First-principles data

As measured, NbAl3 (I4/mmm) has a = 3.841, c = 8.609 Å (D0_22). As measured, NbAl3 (DO22, I4/mmm) has a density of 4.5 g/cm³ (approximate). GGA-PBEsol predicts that D022 niobium trialuminide has a density of 4.611 g/cm³, a mean distance to the nearest neighbour of 2.703 Å, a lattice constant a of 3.823 Å, a lattice constant c of 8.567 Å and a mean distance from the Al site to its 12 nearest neighbours of 2.815 Å.
G₀W₀@r2SCAN gives KNiCrF6 (F-43m) (start: r²SCAN) a band gap by G0W0 from r2SCAN of 5.82 eV, a least direct gap within one spin by G0W0 from r2SCAN of 5.83 eV, a splitting of the conduction edge between the spins by G0W0 from r2SCAN of 0.75 eV and a splitting of the valence edge between the spins by G0W0 from r2SCAN of 0.24 eV.
r²SCAN gives CsNaNi4As4 (#123) a density of 5.84 g/cm³, an energy above competing phases of 18 meV/atom, a cohesive energy of 3.60 eV/atom and a states at Fermi level of 0.53 per eV per atom.
r²SCAN gives Yb2TlPb2 (Cmmm) a net moment of 0.00 μB/atom.
r2SCAN, of the electrons alone, at long wavelengths gives K3Be2F7 (#5) a birefringence of 0.007 and a refractive index of 1.368.
GGA-PBE gives La3Ir4Si3 (Cmcm) a bulk modulus of 132 GPa.
GGA-PBEsol gives a neutral Cd vacancy defect (Vac_{Cd}) in cubic rubidium cadmium fluoride (#221) (periodic cell with 40 atoms) (remark: doubtful) a net spin moment of the cell of 0.000 μB.
r²SCAN predicts that Cs3SbS4 (I-43m) has a density of 3.55 g/cm³, an energy above competing phases of 49 meV/atom and a cohesive energy of 3.12 eV/atom.
PBEsol+D3 gives Cd2SeTe (Pmn21) a hole mass (harmonic mean over directions) of 0.168 m_e.
r2SCANh predicts that Li4Mg2P2Te (#156) has a computed least direct gap of 3.37 eV, a density of 2.55 g/cm³ and an energy above competing phases of 38 meV/atom.
HSEsol gives Ba3GeCl2 (Pnma) a computed least direct gap of 0.44 eV, a density of 4.27 g/cm³ and an energy above competing phases of 60 meV/atom.
GGA-PBE predicts that a (11-20) slab of CdCaAsCl (#187) (slab thickness = 7.0 Å) has a surface ionization energy of 4.50 eV.
GGA-PBEsol predicts that a (1 1 0) slab of Fe2CoMn (#123) (slab thickness = 3.9 Å) has a surface energy of 2.96 J/m2.
Experimentally, Cr (Im-3m) has a volume of 11.99 Å³/atom (diffraction). GGA-PBEsol predicts that Cr (Im-3m) (remark: doubtful) has a volume of 11.1 Å³/atom.
Experimentally, ZnS (β, F-43m) has a band gap of 3.6 eV (0 K). r²SCAN gives 10H-zinc sulfide a computed band gap of 2.72 eV.
HSE gives InTeI (#186) a computed band gap of 1.80 eV.
Experimentally, ZnSe (F-43m) has a band gap of 2.7 eV (zincblende, 298 K). GGA-PBE predicts that sphalerite zinc selenide has a computed band gap of 1.30 eV.
r²SCAN predicts that Li2BaSi3 (#191) has an energy of formation of -0.25 eV/atom.
GGA-PBEsol gives HgZnAs (#216) a volume of 21.9 Å³/atom.
PBE+D3(BJ) gives a (0 1 0) slab of Ba2CuO3 (#71) (slab thickness = 4.1 Å) a work function of 2.91 eV.
GGA-PBEsol predicts that TiAl2Ru3 (#123) has a bulk modulus of 224 GPa.
LDA gives Ta3Sn (#223) a density of states within about 0.4 eV of the Fermi level of 1.036 states/eV per atom.
r2SCAN+rVV10 gives K2LiBAs2 (#71) a volume of 27.3 Å³/atom.
r²SCAN predicts that MgZnSbN3 (#8) has a volume of 13.2 Å³/atom.